DFT-PBEsol gives Sn<sub>Co</sub><sup>0</sup> (10-fold site) in hexagonal HfCoSn intermetallic [#190] (36-atom cell, from the pure elements) a ΔE<sub>f</sub> of 1.96 eV.
r2SCAN+rVV10 gives the P-42<sub>1</sub>c Pd<sub>4</sub>Se(100)/I4/mmm Pt<sub>2</sub>Si(112) interface a smallest cross-interface atomic separation of 2.25 angstrom.
DFT (r2SCAN) predicts that tetragonal Eu<sub>2</sub>STe [#123] has a volume of 30.4 A^3/atom.
r2SCAN+rVV10 predicts that orthorhombic SnIrO<sub>4</sub> (tin iridium oxide) [#51] has a formation energy per atom of -1.45 eV atom⁻¹.
hybrid DFT (HSE06) gives beta-Zn2V2O7 [C2/m] a calculated band gap of 3.58 eV.
r2SCAN shifted to the HSE06 gap predicts that CsTlPbF4 [I4mm] has a long-wavelength refractive index of 1.73, a high-frequency dielectric constant ε<sub>∞</sub> of 2.99, an index of refraction n for 589 nm light of 1.77, a Δn (long-wavelength limit) of 0.022, a double refraction for 589 nm light of 0.020 and a V<sub>d</sub> of 25.
DFT-PBEsol predicts that Mg<sub>Al</sub> (site 1 of 4) in orthorhombic Al<sub>7</sub>P<sub>6</sub>As [#44] (1 in 14) has an energy of substitution of 1.23 eV.
hybrid DFT (HSE06) predicts that tetragonal Sr<sub>2</sub>HFCl<sub>2</sub> [#115] has a calculated E<sub>g</sub> (direct) of 5.601 eV.
r2SCAN with HSE06 band edges predicts that the largely disordered Ca<sub>3</sub>Nb/a-HfO<sub>2</sub> interface, with 7 interfacial O atoms per nm² (remark: a learned potential made the glass; doubtful) has a hole Schottky barrier of 4.567 eV.
DFT (r2SCAN) predicts that Pd2InGa2 [P-3m1] has a volume of 17.8 A^3/atom.
r2SCAN+rVV10 predicts that triclinic C<sub>28</sub>H<sub>18</sub>N<sub>4</sub>O<sub>4</sub>S<sub>4</sub> [#2] has an energy separation between the two highest valence bands of 1.00 eV.
DFT-PBEsol predicts that tetragonal LaCoGa<sub>3</sub> intermetallic [#107] (on the lattice of LaCoSi3) has a density of states N(E) averaged over approximately E<sub>F</sub> ± 0.2 eV of 0.748 states/eV per atom, a direction-averaged ω<sub>p</sub> of 4.307 eV, an ω<sub>p</sub> (basal plane) of 4.700 eV, a c-axis Drude plasma frequency of 3.387 eV, a product of resistivity and electron mean free path, averaged over directions of 10.63 10⁻¹⁶ Ω m² and a product of resistivity and electron mean free path in the ab plane of 8.735 10⁻¹⁶ Ω m².
r2SCAN+U gives the (111) facet of monoclinic MnNiLa<sub>2</sub>O<sub>6</sub> (outermost layer 2 O, subsurface 2 O and O) a surface energy σ of 1.35 J m⁻².
DFT (r2SCAN) gives tetragonal Ni<sub>8</sub>In<sub>2</sub>P (nickel indium phosphide) [#123] a NN Ni–P separation of 2.22 angstrom, a d<sub>NN</sub>(Ni–Ni) of 2.53 angstrom and a NN Ni–In separation of 2.59 angstrom.
DFT-PBEsol gives tetragonal Bi<sub>2</sub>O<sub>2</sub>Se [#139] (+1% uniaxial strain along [001]) a lowest ω<sub>opt</sub>(Γ) (< 0 if imaginary) of 53.35 cm-1, an average κ<sub>L</sub> at room temperature of 2.605 W/mK, a lattice thermal conductivity κ<sub>L</sub> along c at room temperature of 1.343 W/mK and a mean κ<sub>lat</sub> of the monoisotopic crystal at room temperature of 2.621 W/mK. In the lab, unstrained Bi2O2Se (I4/mmm) shows a thermal conductivity of 1 W/(m K) (polycrystal, 295 K, measured total). In the lab, unstrained Bi2O2Se (I4/mmm) shows a thermal conductivity of 0.92 W/(m K) (single crystal, along c, 300 K, frequency-domain thermoreflectance).
DFT (r2SCAN) predicts that monoclinic BaMg<sub>3</sub>Sn<sub>2</sub> intermetallic [#12] has a reflectance at a wavelength of 450 nm of 55 %, a reflectance at a wavelength of 550 nm of 54 %, a reflectance at a wavelength of 633 nm of 54 % and a reflectance at a wavelength of 650 nm of 53 %.
DFT (r2SCAN) gives LiSrPO4 [P61] (at 600 K) a phonon frequency at 50% of cumulative κ<sub>lat</sub> (grain size 100 nm) of 54 cm-1 and a phonon frequency at 90% of cumulative κ<sub>lat</sub> (grain size 100 nm) of 216 cm-1.
RPBE predicts that rock-salt RbI [Fm-3m] has a formation energy per atom of -1.53 eV atom⁻¹. Measurements on it find a formation enthalpy of -334 kJ/mol (cubic, 298 K).
r2SCAN+rVV10 predicts that orthorhombic Ca<sub>3</sub>MgTe<sub>4</sub> (calcium magnesium telluride) [#65] has a shear modulus μ of 27.6 GPa, a Young's modulus of elasticity of 68.5 GPa, a Poisson coefficient of 0.24, a theoretical density of 4.46 g/cm³, a bulk modulus of elasticity of 43.8 GPa and an elastic anisotropy index Aᵁ of 0.29.
r2SCAN+U gives monoclinic BaNiRu<sub>2</sub>O<sub>8</sub> (barium nickel ruthenium oxide) [#12] a 2p orbital population per O atom (occupied states) of 4.8 and an occupied O 2p band center relative to the valence band maximum of -4.16 eV.
DFT (LDA) predicts that Y2ScIn3Se6 [C2/m] (remark: doubtful: it includes the strain energy of another functional's geometry) has a formation energy per atom of -1.23 eV atom⁻¹.
DFT (r2SCAN) predicts that Ca6Au2In [Immm] has a total spin magnetic moment with spin-orbit coupling of 0.04 μB per formula unit.
DFT-PBEsol gives the (11-20) facet of rhombohedral Gd<sub>2</sub>CCl [#166] (3.6 Å film) a work function Φ of 2.82 eV.
hybrid DFT (HSE06) gives B<sub>Si</sub>-Si<sub>i</sub> in diamond cubic Si (remark: shallow levels aren't counted) a highest thermodynamically stable charge state of 1 e and a minimum stable charge of -1 e.
TASK gives hexagonal SnCN<sub>2</sub> [#194] a calculated E<sub>g</sub> (direct) of 2.239 eV.
Boltzmann equation in r2SCAN+rVV10 gives alpha-SnSe [Pnma] a ratio of coherence conductivity κ<sub>c</sub> to total lattice thermal conductivity κ<sub>L</sub> at room temperature (BTE with the r2SCAN functional) of 4.09 %, a lattice thermal conductivity anisotropy κ<sub>max</sub>/κ<sub>min</sub> at room temperature (dispersion-corrected r2SCAN) of 3.1, a 300 K lattice thermal conductivity (LTC) in the lowest-κ direction from r2SCAN Boltzmann transport calculations of 0.94 W/mK, a mode-averaged phonon linewidth normalized by frequency at room temperature in r2SCAN with van der Waals corrections of 1.8 % and a r2SCAN BTE lattice thermal conductivity at room temperature, averaged over x, y and z of 1.75 W/mK. When it is measured, the thermal conductivity is 0.02 W/(cm K) (orthorhombic distorted rock salt, 300 K).
DFT (r2SCAN) predicts that monoclinic Eu<sub>2</sub>CN<sub>2</sub>Cl<sub>2</sub> [#12] has an energy above the convex hull of 0.0 meV atom⁻¹, a cohesive energy of 5.21 eV atom⁻¹ and a theoretical density of 4.80 g/cm³.
DFT (r2SCAN) predicts that tetragonal SrNdInO<sub>4</sub> (strontium neodymium indium oxide) [#107] (remark: 4f moments left out) has a magnetic moment per atom of 0.00 μ_B/atom.
DFT-PBEsol gives Ti<sub>Y</sub> in orthorhombic YNi<sub>3</sub>Zn<sub>2</sub> intermetallic [#65] (1 in 6) an energy of substitution of 1.35 eV.
DFT (r2SCAN) gives triclinic Sr<sub>3</sub>OsO<sub>6</sub> (strontium osmium oxide) [#2] a shear modulus μ of 29.5 GPa, a Young's modulus of elasticity of 81.3 GPa, a Poisson coefficient of 0.38, a theoretical density of 6.19 g/cm³, a bulk modulus of elasticity of 108 GPa and an elastic anisotropy index Aᵁ of 12.
DFT (r2SCAN) gives HgZn2O3 [Fdd2] a DOS at the Fermi level of 0.005 per eV per atom.
hybrid DFT (HSE06) gives orthorhombic Hf<sub>2</sub>OF<sub>5</sub> [#71] a density of states N(E) averaged over approximately E<sub>F</sub> ± 0.2 eV of 0.255 states/eV per atom.